Simulation summary

At the HSE06 hybrid DFT level, Bi_Hg in ordered Mg0.5Hg0.5O [No. 166] (1/13 substitution) shows a computed widest gap near the Fermi level of 1.177 eV, a computed gap between filled and empty levels of 0.873 eV, a net spin moment of the cell of 1 μB and a largest spin moment on one atom of 0.299 μB.
According to HSE06 hybrid DFT, a 2D form of CaMnCl4 has a computed widest gap near the Fermi level of 5.216 eV, a computed gap between filled and empty levels of 5.216 eV and a largest spin moment on one atom of 4.639 μB.
At the optB88-vdW level, N substituting for O in BiSeO [I4/mmm] (1 in 10) shows a computed widest gap near the Fermi level of 0.411 eV and a computed gap between filled and empty levels of 0.000 eV.
At the r2SCAN-L level, Cl_Te (site 1 of 3) in ordered GaTe0.375Se0.625 [No. 6] (1/6 substitution) (remark: doubtful) shows a computed widest gap near the Fermi level of 0.581 eV.
According to DD-RSH-CAM, ordered PbS0.875Se0.125 [No. 65] has a computed widest gap near the Fermi level of 0.578 eV and a computed gap between filled and empty levels of 0.578 eV.
In the lab, ScNbO4 (P2/c) shows an optical gap of 4.8 eV (from a fit with excitons, not a Tauc plot, at room temperature, by diffuse reflectance, on a powder). According to DD-RSH-CAM, Y_Sc in wolframite-type ScNbO4 [No. 13] (1/4 substitution) has a computed widest gap near the Fermi level of 6.283 eV and a computed gap between filled and empty levels of 6.283 eV.
According to HSE06 hybrid DFT, neutral V_S in Na6S2O9 [No. 139] (periodic cell with 34 atoms) has a computed widest gap near the Fermi level of 2.522 eV, a computed gap between filled and empty levels of 2.522 eV, a net spin moment of the cell of 6 μB and a largest spin moment on one atom of 1.290 μB.
When undoped BeO (wurtzite, P63mc) is measured, the band gap is 10.6 eV. According to r2SCAN meta-GGA, Au_Be in beta-BeO (1/32 substitution) has a computed widest gap near the Fermi level of 3.816 eV and a computed gap between filled and empty levels of 0.609 eV.
At the DFT (PBEsol) level, F_O in RaBiO2I [No. 15] (1/12 substitution) shows a computed widest gap near the Fermi level of 2.233 eV and a computed gap between filled and empty levels of 0.342 eV.
According to r2SCAN+D3(BJ)-ATM, Bi_Ge (site 2 of 3) in wollastonite-type CaGeO3 (1/6 substitution) has a computed widest gap near the Fermi level of 2.798 eV and a computed gap between filled and empty levels of 0.840 eV.
According to DFT-LDA, K2CuVS4 [No. 70] has a computed widest gap near the Fermi level of 1.208 eV and a computed gap between filled and empty levels of 1.208 eV.
At the DFT (PBEsol) level, Ba3Ti2SnO9 [P-3m1] shows a computed widest gap near the Fermi level of 2.544 eV and a computed gap between filled and empty levels of 2.544 eV.
At the HSE06 hybrid DFT level, Hf_Y in Sr2YSbO6 [No. 148] (14.3% Hf doping) shows a computed widest gap near the Fermi level of 5.455 eV and a computed gap between filled and empty levels of 0.000 eV.
According to HSE06 hybrid DFT, P_N (site 1 of 2) in In3BN4 [No. 186] (1/16 substitution) has a computed widest gap near the Fermi level of 0.582 eV and a computed gap between filled and empty levels of 0.582 eV.
At the B3PW91 level, neutral In_P (site 1 of 7) in In3Ga5P7As [No. 25] (periodic cell with 32 atoms) shows a computed widest gap near the Fermi level of 0.375 eV, a computed gap between filled and empty levels of 0.000 eV and a largest spin moment on one atom of 0.000 μB.
At the r2SCAN0+SOC level, Cu2ZnSnS4 [I-42m] shows a computed widest gap near the Fermi level of 2.052 eV and a computed gap between filled and empty levels of 2.052 eV.